Calculated properties

compound & symmetry & system & expt. & functional & remark & result \\
\hline
MoPt₂Ag & P4/mmm & - & - & r2SCAN & - & η of the EFG at Mo 0.00; principal EFG component V_zz at the Ag site 2.02 ×10²¹ V/m²; η of the EFG at Ag 0.00 \\
CaGaNpCl6 & P-31c & - & - & r²SCAN+U & - & average net Bader charge per Ca atom 1.60 e; average net Bader charge per Ga atom 0.80 e; average net Bader charge per Np atom 2.12 e; average net Bader charge per Cl atom -0.75 e \\
Be₄Mo₂CN₄ & R3m & - & - & r2SCAN & - & density 5.47 g/cm³; decomposition energy (negative if stable) 104 meV per atom; cohesive energy per atom 5.65 eV atom⁻¹ \\
Ba2Co2Ge2C & P-1 & - & - & r2SCAN & metallic, and in good metals electrons carry most of the heat & B/G ratio 1.96; longitudinal speed of sound 3.90 km s⁻¹; speed of sound (transverse waves) 2.15 km s⁻¹; average sound velocity 2.40 km s⁻¹; θ_Debye 256 K; minimum lattice thermal conductivity κ_min 0.59 W/(m·K) \\
an amorphous solid of 6.2% H, 49.5% N, 44.3% Si by atoms, at 2.8 g/cm³ & - & - & - & r²SCAN+rVV10 & a learned potential made the glass & amorphous limit of thermal conductivity (Cahill–Pohl) at room temperature 1.5 W/(m·K); glass-limit thermal conductivity from Cahill's formula for T ≫ Θ_D 2.3 W/(m·K); longitudinal sound speed c_L 9.56 km s⁻¹; transverse speed of sound 5.66 km s⁻¹ \\
PbBi₂S₄ & Pnma & - & a = 11.742, b = 4.081, c = 14.522 Å (diffraction, on the paper's own axes) & r2SCAN & - & lattice parameter a 12.212 Å; lattice constant b 4.052 Å; unit-cell parameter c 14.760 Å \\
La6Sb3AsP2 & C2/m & - & - & r²SCAN+rVV10 & - & occupied P 3p band centre relative to E_F -1.91 eV \\
V₂OF₅ & C2 & - & - & r²SCAN+U & - & magnetic moment 0.38 μ_B/atom \\
Sr4NiO6 & R-3c & - & - & r²SCAN+U & - & Ni 3d PDOS per atom integrated over occupied states 8.0; occupied Ni 3d band centre relative to the VBM -3.33 eV; O 2p PDOS per atom integrated over occupied states 5.2; occupied O 2p band centre relative to the VBM -1.40 eV \\
Ba₂HfO₄ & Pbam & - & - & r2SCAN & - & average electron effective mass 0.57 m_0 \\
BSeCl & Amm2 & -1% strain applied along the [010] axis & - & HSE06+D3 & - & calculated E_g (direct) 2.897 eV; strain energy E_s 0.142 meV per atom; tension-positive uniaxial stress -0.113 GPa \\
Pb₄Ti₃TeO₁₃ & R3m & - & - & r²SCAN shifted to the HSE06 gap & - & calculated absorption onset energy minus bandgap 0.95 eV; threshold energy for direct absorption of 10 per micrometer 3.79 eV; direct contribution to the absorption coefficient at 589 nm 0.00 per μm; theoretical maximum power conversion efficiency of a 0.5 μm thick solar cell from direct absorption 1.5 % \\
Cs₂IrCl₄F₂ & C2/m & - & - & r²SCAN+rVV10 & - & volume 25.7 Å³ per atom \\
RuSb₂ (010) covered by CrB₄ (100) & - & - & - & r²SCAN+rVV10 & this method failed a lab check: work of separation & separation work 2.61 J m-2 \\
tetragonal TmAgTe₂ & - & - & - & r²SCAN+SOC & The undoped crystal's own electrons and holes change the coefficient by 10 μV/K or more up to 10¹⁸ per cm³ at 900 K, and the second set's often at heavier doping and lower temperature too. Those values hang on the gap, and on giving electrons and holes the same relaxation time. r2SCAN usually makes a gap too narrow. In the DFT code and without spin-orbit coupling, HSE06 gives these bands a gap of 1.40 eV & thermoelectric power of the undoped crystal at 600 K with density-of-states scattering 528 μV K⁻¹; thermoelectric power of the undoped crystal at 900 K with density-of-states scattering 306 μV K⁻¹ \\
Mg₃PtPd & Cmcm & - & - & PBEsol & - & calculated energy gap 0.00 eV \\
Li3MnNp3Se8 & R-3m & - & - & r2SCAN & - & magnetic moment at the Mn site 4.15 μB; magnetic moment at the Np site 3.50 μB \\
GaAlCl4 & Pnna & - & - & r2SCAN & - & formation energy -1.48 eV atom⁻¹ \\
LiBaSb & P6₃/mmc & electrons & - & r²SCAN+SOC & The undoped crystal's own electrons and holes change the coefficient by 10 μV/K or more up to 10¹⁸ per cm³ at 900 K, and the second set's often at heavier doping and lower temperature too. Those values hang on the gap, and on giving electrons and holes the same relaxation time. r2SCAN usually makes a gap too narrow. HSE06 gives these bands a gap of 1.04 eV & (PF/τ)_max (300 K) 12 ×10¹⁰ W/(m K² s); (PF/τ)_max (600 K) 37 ×10¹⁰ W/(m K² s); (PF/τ)_max (900 K) 63 ×10¹⁰ W/(m K² s) \\
CdSnAsP & I2₁2₁2₁ & tin-site antimony, in the growth environment that most promotes this defect & - & r²SCAN+rVV10 with HSE06 band edges & - & formation energy in the +1 charge state with the Fermi level at the valence band maximum 0.34 eV; formation energy in the 0 charge state with the Fermi level at the valence band maximum 1.08 eV \\
CaAuAs & - & (11-20) film, about 11 Å thick (on the ordered crystal's own axes), with Bi for the outermost As & - & rev-vdW-DF2 & - & mean density of states in a window of roughly ±0.2 eV centred on E_F 0.290 states/eV per atom \\
β-Si₃N₄ & - & defect pair of silicon-site boron and silicon-site boron & - & PBE0 & - & charge-state transition level (-/2-) referenced to the VBM 2.29 eV \\
SiSe₂ & P2₁/c & selenium-site fluorine, 4e site, x = 0.01, y = 0.05, z = 0.75, in the growth limit that most favours the defect & - & r²SCAN+rVV10 with HSE06 band edges & - & formation energy in the +1 charge state with the Fermi level at the valence band maximum 0.44 eV; formation energy in the 0 charge state with the Fermi level at the valence band maximum 1.66 eV; formation energy in the -1 charge state with the Fermi level at the valence band maximum 3.71 eV \\
chalcopyrite CdSiAs₂ & I4̄2d & geometry: r2SCAN & band gap 1.55 eV (chalcopyrite, 298 K, direct) & r²SCAN with spin-orbit coupling & - & calculated energy gap 1.05 eV \\